Simulation summary

Within HSE06, Cs2K2TeO5 (P42/mnm) is found to have a calculated band-gap energy of 3.95 eV.
Within HSE06, Sr4BiPO (I4mm) is found to have a calculated band-gap energy of 1.67 eV.
Y2SnTe4 (Cm) (under 0.5 GPa) was studied in LDA, where its calculated band-gap energy equals 0.63 eV.
Within r2SCAN, Y2Ni3AuGa4 (P-4m2) is found to have a calculated band-gap energy of 0.00 eV.
When CaIrO3 (Cmcm) is measured, the band gap is 0.34 eV (post-perovskite, resistivity). Within r2SCAN, post-perovskite calcium iridate is found to have a calculated band-gap energy of 0.00 eV.
IrPTe (Pca21) was studied in r2SCAN0, where its calculated band-gap energy equals 2.15 eV.
Within HSE06, SrSc4Zn5 (P4/mmm) is found to have a calculated band-gap energy of 0.00 eV.
Within rSCAN, B4N2PAs (P3m1) (under 12 GPa) is found to have a calculated band-gap energy of 0.00 eV.